Simulation summary

formula, symmetry, system, observed, functional, remark, result
LaY₃In₄, "Pmma, No. 51", -, -, r2SCAN meta-GGA, -, average volume per atom 27.5 Å^3/atom
PtAuGa₂, "C2/m, No. 12", -, -, r2SCAN meta-GGA, -, average QTAIM charge of Pt -0.91 e; average QTAIM charge of Au -0.60 e; average QTAIM charge of Ga 0.75 e
Zr₂CoZn₁₆, "R3m, No. 160", -, -, r2SCAN meta-GGA, -, average volume per atom 14.5 Å^3/atom
wolframite NiWO₄, -, -, -, PBEsol+DMFT, not the ground state, long-time d-shell moment in the paramagnet (maximum over sites) 1.837 μ_B; largest instantaneous d-shell magnetic moment 1.886 μ_B
C₁₃H₁₁N₃O₂S, "P1̄, No. 2", -, -, r2SCAN+rVV10 shifted to the HSE06 gap, -, direct absorption onset at α = 1 μm⁻¹ 4.10 eV; calculated absorption threshold measured from the band-gap energy 0.08 eV; direct absorption onset at α = 10 μm⁻¹ 4.33 eV; 589 nm absorption coefficient due to k-conserving transitions 0.00 per μm; limiting efficiency of a 0.5-micrometre-thick solar cell based on the direct absorption spectrum 0.0 %
ErSi, "Cmcm, No. 63", -, "a = 4.195, b = 10.353, c = 3.779 Å (diffraction, on the paper's own axes)", DFT (PBE), -, cell parameter a 4.231 Å; b-axis lattice constant 10.436 Å
Ba₂NiCu₂, "R3̄m, No. 166", -, -, r2SCAN+rVV10, -, principal EFG component Vzz at the Cu site 6.69 ×10²¹ V/m²; asymmetry parameter of the electric field gradient at Cu 0.00; Cu quadrupolar coupling magnitude 35.6 MHz; max. NQR freq. (Cu) 17.8 MHz
ScSb3Te6, R-3m, "Sc migration by the interstitial mechanism, charge: 3, path: the easiest", -, r2SCAN+rVV10 on a learned potential's paths, -, Em 1.08 eV
Fm-3m SrF2(111) on P63mc CdS(10-10), -, -, -, r2SCAN+rVV10, -, ideal work of separation 0.549 J m⁻²; shortest interatomic distance across the interface 2.35 Å; potential step due to the interface dipole -0.814 eV
Ba₃BiRuIrO₉, "Cc, No. 9", -, -, r2SCAN meta-GGA, -, net spin moment 0.00 μB per atom
ErCdGa, "P6̄2m, No. 189", -, -, r2SCAN meta-GGA, -, Er 5d orbital occupancy per atom 2.2; barycentre of the filled part of the Er 5d band referenced to the Fermi energy -2.37 eV; Cd 4d orbital occupancy per atom 9.9; barycentre of the filled part of the Cd 4d band referenced to the Fermi energy -9.51 eV; Ga 4s orbital occupancy per atom 1.3; barycentre of the filled part of the Ga 4s band referenced to the Fermi energy -6.77 eV
C₁₆H₂₆Cu₂N₄O₁₂, "P1̄, No. 2", -, -, r2SCAN+rVV10, -, stiffness matrix element C24 0.0 GPa; stiffness matrix element C25 -2.7 GPa; stiffness matrix element C26 -1.5 GPa; stiffness matrix element C34 9.9 GPa; stiffness matrix element C35 28.1 GPa; stiffness matrix element C36 5.7 GPa
Ag₂PoSe₃, "C2/c, No. 15", -, -, r2SCAN+rVV10, -, plasma energy ħω_p 1.57 eV; r.m.s. Fermi speed 3.94 ×10⁵ m/s; ρ0 × λ 84.8 ×10⁻¹⁶ Ω m²; lowest plasma frequency ωp 0.90 eV; plasma frequency along the direction where it is highest 1.92 eV; product of resistivity and electron mean free path along the most favourable axis 58.6 ×10⁻¹⁶ Ω m²
La₂Pd₃Zn₄Sn, "P4̄m2, No. 115", -, -, r2SCAN meta-GGA, -, average Bader volume of La 22.6 Å^3; average Bader volume of Pd 22.8 Å^3; average Bader volume of Zn 16.0 Å^3; average Bader volume of Sn 23.6 Å^3
Ir6Zn5Ge, Cmmm, -, -, r2SCAN meta-GGA, -, average Bader volume of Ir 17.5 Å^3; average Bader volume of Zn 9.5 Å^3; average Bader volume of Ge 10.6 Å^3
Mg₄SnSi, "R3̄m, No. 166", -, -, r2SCAN shifted to the HSE06 gap, -, long-wavelength limit of the optical refractive index n∞ 3.79; ε_inf 14.4; n at 589 nm 5.27; long-wavelength birefringence 0.022; birefringence value (Δn) at λ = 589 nm 0.183; direct absorption onset at α = 1 μm⁻¹ 1.53 eV
Mg₂Ir₂Ge₃, "C2/m, No. 12", -, -, r2SCAN meta-GGA, -, electronic DOS at the Fermi energy 0.26 per eV per atom
IrCl₄F₆, "P2₁/c, No. 14", -, -, r2SCAN+rVV10, -, worst-axis resistivity scaling figure of merit ρ0 × λ 653 ×10⁻¹⁶ Ω m²; current spin polarisation P -99 %
Sc2Ni2Cd3, Cmmm, "(010) surface, no spin", -, r2SCAN meta-GGA, -, specific surface energy 0.93 J m⁻²
La3Rh2PdIn3, P-62m, -, -, r2SCAN meta-GGA, -, volume-normalized absorption cross section of a small nanosphere in water (400–700 nm) 16 μm²/μm³; volume-normalized absorption cross section of a small nanosphere in water (700–1350 nm) 6.3 μm²/μm³
Ta₃Co₂Cu, "P4/mmm, No. 123", -, -, DFT (PBEsol), -, average volume per atom 14.0 Å^3/atom
AgPSe₃F₆, "C2/m, No. 12", -, -, r2SCAN+rVV10, -, hole density-of-states effective mass 3.4 m0; VB effective density of states at 300 K 1.6e+20 per cm³; energy separation between the two highest valence bands 0.00 eV
Ca₂Ir₂O₇, "I4₁/amd, No. 141", "sulfur dopant on an oxygen site (S_O) (next to 2 Ir), substituted fraction x = 1/28", -, HSE12, doubtful: the cell isn't fully relaxed, mean density of states in a window of roughly ±0.4 eV centred on EF 0.139 states/eV per atom
SrYAuTe₃, "Cmcm, No. 63", -, -, HSE06 hybrid DFT, -, "calculated smallest direct band-gap energy Eg,dir 1.46 eV; bandgap calculated with spin–orbit coupling (SOC) 1.03 eV; calculated Eg^dir (with SOC) 1.24 eV"
TiCoAg, "I4mm, No. 107", -, -, HSE12s, -, B0 144 GPa
HfZr₃O₈, "I4̄2m, No. 121", "hydrogen in an interstitial position (Hᵢ), growth conditions most conducive to defect formation", -, r2SCAN with HSE06 band edges, -, formation energy for EF in the middle of the band gap 1.17 eV
Ta₂TeSe₂, "P2₁/m, No. 11", -, -, r2SCAN meta-GGA, -, stiffness matrix element C11 124 GPa; stiffness matrix element C12 36.9 GPa; stiffness matrix element C13 49.6 GPa; stiffness matrix element C22 127 GPa; stiffness matrix element C23 60.4 GPa; stiffness matrix element C33 125 GPa
SrPuO₂(SeO₃)₂, "P1̄, No. 2", -, -, r2SCAN meta-GGA, -, electron effective mass mn* (density of states) 11 m0; effective density of states for electrons at T = 300 K 9.8e+20 per cm³; energy separation to the next conduction band of the same spin 0.02 eV; energy offset to the CBM of the other spin channel 0.33 eV; hole eff. mass 7.6 m0; hole density-of-states effective mass 6.3 m0
MgScCu₄, "F4̄3m, No. 216", -, -, DFT-LDA, -, mean density of states in a window of roughly ±0.4 eV centred on EF 0.509 states/eV per atom
BeGeSb₂, "I4̄2d, No. 122", -, -, r2SCAN+rVV10, -, electron effective mass mn* (density of states) 0.45 m0; effective density of states for electrons at T = 300 K 7.7e+18 per cm³; energy difference between the first and second conduction bands 0.00 eV; hole eff. mass 0.24 m0; hole density-of-states effective mass 0.65 m0; VB effective density of states at 300 K 1.3e+19 per cm³
HfGeS, "I4/mmm, No. 139", -, -, r2SCAN meta-GGA, -, real relative permittivity (n² − k²) at 633 nm 7.2; absorptive part ε2 of the complex permittivity for 633 nm light 8.6
SrAg₂S₂, "P3̄m1, No. 164", -, -, r2SCAN meta-GGA, -, cell parameter a 4.283 Å; c lattice constant 7.020 Å; density 5.471 g/cm^3; mean nearest-neighbor separation 2.724 Å